First-principles data

formula & symmetry & system & functional & remark & result & lab value \\
\hline
Sb3AsS6 & Pmc21, no. 26 & - & HSE & - & computed band-gap energy 1.4 eV & - \\
Pd2MgY2 & P4/mbm, no. 127 & - & r²SCAN & - & L* value 78; CIELAB a* 0.00; b* 6; chroma C* 6 & - \\
Bi2Fe4O9 & Pbam & - & revTPSS & - & lattice constant a 7.938 Å; b-axis length 8.506 Å; c-axis length 6.010 Å & a = 7.975, b = 8.441, c = 6.004 Å (orthorhombic Pbam, 200 K, neutron powder diffraction, on the paper's own axes) \\
AlPd12Ti3 & P4/mmm, no. 123 & - & r²SCAN & - & real relative permittivity (n² − k²) at 633 nm -1.8; imaginary permittivity ε″ at 633 nm 49 & - \\
Zr4N3 & Cmmm, no. 65 & with the lattice vectors of Ti4N3 & HSE & - & density of states N(E) averaged over approximately EF ± 0.2 eV 0.330 states/eV per atom & - \\
PtTa4Si & P4/mcc, no. 124 & - & r²SCAN & metallic, and in good metals electrons carry most of the heat & bulk-to-shear modulus ratio 2.26; longitudinal elastic wave velocity (vl) 4.88 km s⁻¹; vt 2.57 km s⁻¹; average sound velocity 2.87 km s⁻¹; Debye temp. 334 K; minimum lattice thermal conductivity 0.85 W/m-K & - \\
scandium(III) selenide & Fddd, no. 70 & - & HSE06 + SOC & - & relaxation-time-normalized electrical conductivity of the undoped crystal parallel to the a axis at 600 K 2.3e-05 ×10¹⁸ per Ω m s; relaxation-time-normalized electrical conductivity of the undoped crystal parallel to the a axis at 900 K 0.0030 ×10¹⁸ per Ω m s; undoped electrical conductivity over relaxation time along the b axis at 600 K 2.4e-05 ×10¹⁸ per Ω m s; undoped electrical conductivity over relaxation time along the b axis at 900 K 0.0030 ×10¹⁸ per Ω m s; c-axis electrical conductivity per relaxation time σ/τ of the undoped material at 600 K 2.3e-05 ×10¹⁸ per Ω m s; c-axis electrical conductivity per relaxation time σ/τ of the undoped material at 900 K 0.0028 ×10¹⁸ per Ω m s & - \\
AlGaInSb3 & Imm2, no. 44 & O substitutional on Sb (O_{Sb}), at (0, 0.5, 0.59) on the 2b Wyckoff position & r²SCAN+rVV10 with HSE06 band edges & further charges may be stable & (+/−) thermodynamic transition level above the valence band edge 0.08 eV; (+/−) thermodynamic transition level below the conduction band edge 0.87 eV & - \\
Ag2SiS3 & Cc, no. 9 & -1% axial strain in the [010] direction & GGA-PBEsol & doubtful & static relative permittivity 10 & - \\
C4H4CdN6S4 & C2/c & - & r²SCAN+rVV10 & - & average QTAIM atomic volume of Cd 18.3 Å³; average QTAIM atomic volume of C 7.6 Å³; average QTAIM atomic volume of N 14.4 Å³; average QTAIM atomic volume of H 2.9 Å³; average QTAIM atomic volume of S 26.8 Å³ & - \\
RbCu2HfCl8 & P-1 & - & r²SCAN+rVV10 & - & ΔEf -1.6 eV/atom & - \\
AuLaAs & P3m1, no. 156 & - & r²SCAN & - & bare plasma frequency ωpl 3.48 eV; √⟨v_F²⟩ 4.70 ×10⁵ m/s; resistivity–mean free path product (ρλ) 20.2 ×10⁻¹⁶ Ω m²; lowest Drude plasma frequency 3.35 eV; max. plasma freq. 3.71 eV; resistivity–mean free path product along the best axis 16.9 ×10⁻¹⁶ Ω m² & - \\